Calculated properties

According to r2SCAN+rVV10, orthorhombic F2O2S (Fmm2, no. 42) has a G of 8 GPa and a Young's modulus of 19 GPa. According to r2SCAN+rVV10, C24H38N4NiO4P2S4 (P-1) has a linear pressure coefficient of Eg of 0.2 meV/GPa, a calculated volumetric deformation potential of the energy gap of 0.00 eV, a calculated derivative of the smallest direct gap with respect to ln V of -0.02 eV and a bulk modulus −V(∂P/∂V) of 9.5 GPa. According to HSE06 hybrid DFT, monoclinic C18H18Cl2N2 (P21/c, no. 14) has a calculated energy band gap of 3.5 eV. At the r2SCAN+rVV10 with HSE06 band edges level, a cubic GaN (111)B/wurtz-stannite AgCd2GaS4 (110) junction, lattice match 2 shows a valence band step from AgCd2GaS4 to GaN of 0.568 eV and a conduction band step from AgCd2GaS4 to GaN of 1.35 eV. According to r2SCAN+U, rhombohedral LaMn2O12Sr3Ti2 (R-3m, no. 166) has an electron effective mass mn* (density of states) of 6.3 m₀, a NC (300 K) of 3.9e+20 cm^-3, a gap to the next-higher conduction band in the same spin channel of 0.00 eV, a hole effective mass mp* of 1.2 m₀, a hole DOS effective mass of 4.3 m₀ and a NV (300 K) of 2.2e+20 cm^-3. According to HSE06 hybrid DFT, a Zr–H defect pair (Zr_Ga–H_i) in beta-Ga2O3 (C2/m, no. 12) has a charge-state transition level (+2/0) referenced to the VBM of 3.80 eV and a charge-state transition level (+2/0) under the CBM of 0.38 eV. According to r2SCAN+rVV10, monoclinic C6H12ClCuNO5 (Cc, no. 9) has a 44 component of the elastic stiffness tensor in Voigt notation of 13.9 GPa, a 55 component of the elastic stiffness tensor in Voigt notation of 16.4 GPa, a 66 component of the elastic stiffness tensor in Voigt notation of 8.6 GPa, a 15 component of the elastic stiffness tensor in Voigt notation of 7.9 GPa, a 25 component of the elastic stiffness tensor in Voigt notation of -8.0 GPa and a 35 component of the elastic stiffness tensor in Voigt notation of 0.0 GPa. At the r2SCAN meta-GGA level, Sc2Zr4C3S3 (C2/c) shows a closest Zr–C contact distance of 2.31 Å, a closest Sc–C contact distance of 2.34 Å and a closest Sc–S contact distance of 2.63 Å. At the r2SCAN+rVV10 level, cubic Laves phase YRh2 (110) deposited on cubic GeTe (110) shows a shortest interfacial contact distance of 2.38 Å and an interface dipole of -0.917 eV. At the r2SCAN + SOC level, p-type carriers in triclinic CaHO4P (P1, no. 1) (remark: The holes are so heavy that they may hop rather than move in bands, which the calculation assumes) shows a maximum power factor per unit relaxation time (PF/τ) at 300 K of 3.5 ×10¹⁰ W/(m K² s), a maximum power factor per unit relaxation time (PF/τ) at 600 K of 3.0 ×10¹⁰ W/(m K² s) and a maximum power factor per unit relaxation time (PF/τ) at 900 K of 3.4 ×10¹⁰ W/(m K² s). At the r2SCAN+rVV10 level, the monoclinic Ag2CdSe2SiTe2 (001) surface (C2, no. 5) (outermost layer a half layer of Cd, subsurface Te) shows an ESS − EV (filled surface states) of 0.11 eV and a direction-averaged surface stress (tensile positive) of 0.2 N/m. According to r2SCAN meta-GGA, orthorhombic ordered Cd0.5Zn0.5O (Pna21, no. 33) has a me* of 0.13 m₀. At the r2SCAN + SOC level, orthorhombic Co3Nb2Ni3 (Pmmm, no. 47) shows a mL(Nb) with spins along the a direction of -0.003 Bohr magnetons and a Nb orbital magnetic moment (spin quantization axis along b) of -0.003 Bohr magnetons. At the r2SCAN meta-GGA level, orthorhombic Al5Zr (Cmmm, no. 65) shows a plasma frequency of 5.32 eV, an rms Fermi velocity ⟨v_F²⟩^(1/2) of 5.76 ×10⁵ m/s, a bulk resistivity × electron mean free path of 10.9 ×10⁻¹⁶ Ω m², a lowest Drude plasma frequency of 4.43 eV, a Drude plasma energy (maximum over directions) of 6.04 eV and a product of resistivity and electron mean free path along the most favourable axis of 8.84 ×10⁻¹⁶ Ω m². According to r2SCAN meta-GGA, hexagonal AuGaO2 (P63/mmc, no. 194) (at 300 K) has a median phonon mean free path for heat conduction of 70 nm, a median group velocity vg of the heat carriers of 2.7 km/s and a median phonon scattering time for heat-carrying modes of 27 ps. At the r2SCAN meta-GGA level, tetragonal Pt4Si4Sr (I4/m, no. 87) shows a density of electronic states at εF of 0.19 per eV per atom. According to r2SCAN+rVV10, orthorhombic K2P2Ti (Ibam, no. 72) has an electron occupation of the 3p subshell per potassium atom of 6.0, a centroid of the occupied K 3p PDOS (E_VBM = 0) of -14.47 eV, an electron occupation of the 3d subshell per titanium atom of 2.7, a centroid of the occupied Ti 3d PDOS (E_VBM = 0) of -1.93 eV, an electron occupation of the 3p subshell per phosphorus atom of 4.3 and a centroid of the occupied P 3p PDOS (E_VBM = 0) of -1.83 eV. According to HSE06 hybrid DFT, monoclinic KLaS4Ti (P21/m, no. 11) has a calculated Eg (direct) of 3.10 eV and a calculated Eg (with SOC) of 3.03 eV. At the HSE06 hybrid DFT level, N on As's site next to Si on As's site in zinc-blende GaAs (F-43m) shows a binding energy (isolated defects minus complex) for N_As× + Si_As′ ⇌ (N_As-Si_As)′ of 0.02 eV. At the r2SCAN meta-GGA level, monoclinic AgBiCuF6 (C2/c, no. 15) shows an electron effective mass mn* (density of states) of 19 m₀, a NC (300 K) of 2.1e+21 cm^-3, a gap to the next-higher conduction band in the same spin channel of 1.86 eV, a hole effective mass mp* of 6.7 m₀, a hole DOS effective mass of 7.7 m₀ and a NV (300 K) of 5.4e+20 cm^-3. According to r2SCAN+U, Sr5Cu2O8 (I4/mmm) has a magnetization M of 0.0 Bohr magnetons per atom. At the r2SCAN meta-GGA level, orthorhombic Ag2Mg8Sn (Imm2, no. 44) shows an ε′(633 nm) of -20 and an Im(ε) at 633 nm of 26. At the r2SCAN meta-GGA level, tetragonal CuMg7O8 (P4/mmm, no. 123) shows a G of 123 GPa, a Young's modulus of 297 GPa, a Poisson's ratio σ of 0.21, a density of 4.04 g/cc, a bulk modulus −V(∂P/∂V) of 171 GPa and a universal anisotropy index A^U of 0.19. According to r2SCAN meta-GGA, ilmenite NaBiO3 (R-3) has an average volume per atom of 14 Å^3/atom. In the lab, NaBiO3 (R-3) shows a volume of 14.30 Å³/atom (diffraction). According to HSE06 hybrid DFT, cubic O2Zn has a calculated energy band gap of 4.5 eV. When O2Zn (Pa-3) is measured, the band gap is 4.6 eV (nanostructure, optical absorption). According to PBEsol, at the ground state's structure, monoclinic ordered LiBaMgAlGe0.5Si0.5N4 (C2, no. 5) has an estimated energy separation from the Ce³⁺ 5d state to the conduction band minimum of 0.81 eV. At the r2SCAN meta-GGA level, orthorhombic B2CaRh2 (Fddd, no. 70) shows a phonon energy at 50% accumulation of the 77 K electrical resistivity of 16 meV. According to r2SCAN+rVV10, cubic BaMoO3 (100) deposited on tetragonal CuAl2 (110) has a separation work of 2.20 J m⁻², a shortest interfacial contact distance of 1.83 Å and a junction contact potential of -1.10 eV. At the r2SCAN+U level, triclinic Mn9O13Zn2 (P-1, no. 2) shows a main component Vzz of the EFG tensor at Zn of -1.81 ×10²¹ V/m², an EFG asymmetry (Zn) of 0.81, a magnitude of e²qQ/h at the Zn site of 5.35 MHz and a max. NQR freq. (Zn) of 1.46 MHz. At the TPSS level, hexagonal Al4Co2Sc3 (P-6, no. 174) (no spin) (remark: doubtful: it includes the strain energy of another functional's geometry) shows a total energy with respect to the ferromagnetically initialised solution of 27.53 meV per Co atom. At the HSEsol level, MgZnSe2 (Pmn21) shows a calculated energy band gap of 2.9 eV. According to r2SCAN meta-GGA, trigonal GePd6Sr2 (P-3m1, no. 164) has an electron occupation of the 4d subshell per palladium atom of 9.5, an occupied Pd 4d band centre relative to EF of -2.64 eV, an electron occupation of the 4s subshell per germanium atom of 1.5, an occupied Ge 4s band centre relative to EF of -9.18 eV, an electron occupation of the 4p subshell per germanium atom of 2.7 and an occupied Ge 4p band centre relative to EF of -4.00 eV.